Simulation summary

## tetragonal MoNiPdPt [P4mm]
r2SCAN meta-GGA results
R(450 nm): 66 %
R(550 nm): 65 %
R(633 nm): 65 %
R(650 nm): 66 %

## monoclinic SrNi<sub>2</sub>F<sub>8</sub> [C2]
HSE06 hybrid DFT results
calculated energy gap: 2.86 eV

## hexagonal C<sub>8</sub>H<sub>4</sub>F<sub>6</sub>N<sub>4</sub>Zn [P6<sub>4</sub>]
r2SCAN+rVV10 results
conduction-band effective mass: 13.00 mₑ

## monoclinic YCrF<sub>5</sub> [P2<sub>1</sub>/c]
r2SCAN+U results
calculated logarithmic volume derivative of the minimum direct bandgap: 1.01 eV
volume scaling exponent of the magnetic moment: 0.02
bulk modulus under hydrostatic loading: 23.2 GPa

## trigonal WMo<sub>2</sub>O<sub>8</sub> [P-3m1], ε<sub>biax</sub> = +1% in the (001) plane
rev-vdW-DF2 results
density of electronic states g(E) within roughly 0.4 eV on either side of the Fermi level: 0.296 states/eV per atom
E(ε) − E(0): 1.397 meV atom⁻¹
mean in-plane normal stress in the tension-positive convention: 1.396 GPa

## monoclinic MnTe<sub>2</sub>S<sub>6</sub> [C2/m], (10-1) slab, S-terminated, with Te beneath, from the bulk band edges
HSE06 hybrid DFT results
surface electron affinity (EA): 5.11 eV

## RbLi₂MnCl₆ [No. 1]
HSE06 hybrid DFT results
calculated energy gap: 1.90 eV

## monoclinic Na<sub>3</sub>Ni(AsO<sub>4</sub>)(CO<sub>3</sub>) [P2<sub>1</sub>/m]
r2SCAN+U results
electron occupation of the 4p subshell per arsenic atom: 1.2
occupied As 4p band centre relative to the VBM: -4.75 eV
electron occupation of the 2p subshell per oxygen atom: 5.0
occupied O 2p band centre relative to the VBM: -2.82 eV

## rhombohedral CaTiO<sub>3</sub> [R-3]
DD-r2SCANH results
calculated energy gap: 6.32 eV
expt.: CaTiO3 (Pnma): band gap 3.4 eV (single crystal)

## MgPuF5 [C2/c]
r2SCAN+U results
absolute local spin moment on Pu including SOC: 4.20 Bohr magnetons

## hexagonal SnNb<sub>3</sub>S<sub>6</sub> [P6<sub>3</sub>22], hole carriers
HSE06 with spin–orbit coupling results
peak thermoelectric power factor per relaxation time at 300 K: 1.6 ×10¹⁰ W/(m K² s)
peak thermoelectric power factor per relaxation time at 600 K: 6.4 ×10¹⁰ W/(m K² s)
peak thermoelectric power factor per relaxation time at 900 K: 13 ×10¹⁰ W/(m K² s)

## cubic Sr<sub>4</sub>Nb<sub>3</sub>MoO<sub>12</sub> [Im-3m]
r2SCAN+U results
local magnetic moment on Nb: -0.24 Bohr magnetons
local magnetic moment on Mo: 1.47 Bohr magnetons

## P-6m2 TaN(11-20) on P21/m HfS3(001)
r2SCAN+rVV10 results
remark: this method failed a lab check: work of separation
ideal work of separation: 1.93 J m⁻²

## trigonal Mg<sub>2</sub>HfRh<sub>3</sub> [P-3m1]
r2SCAN meta-GGA results
ratio of bulk modulus to shear modulus: 2.06
longitudinal sound velocity: 5.17 km s⁻¹
shear sound velocity: 2.80 km s⁻¹
average sound velocity: 3.13 km s⁻¹
Debye temp.: 374 K
minimum lattice thermal conductivity κ<sub>min</sub>: 0.97 W/mK

## orthorhombic Y<sub>2</sub>NiSb [Pnma]
r2SCAN meta-GGA results
main component V<sub>zz</sub> of the EFG tensor at Ni: 8.29 ×10²¹ V/m²
asymmetry parameter of the electric field gradient at Ni: 0.39
unsigned quadrupole coupling constant (QCC) of Ni: 32.5 MHz
highest Ni NQR frequency: 16.6 MHz
main component V<sub>zz</sub> of the EFG tensor at Sb: 6.07 ×10²¹ V/m²
asymmetry parameter of the electric field gradient at Sb: 0.50

## TaS<sub>2</sub> (0001)/triclinic HfZrO<sub>4</sub> (101) [baddeleyite (-101)] interface
r2SCAN+rVV10 with HSE06 band edges results
remark: this method failed a lab check: a barrier's change between two metals on one substrate
φ<sub>Bn</sub>: 3.16 eV
φ<sub>Bp</sub>: 2.20 eV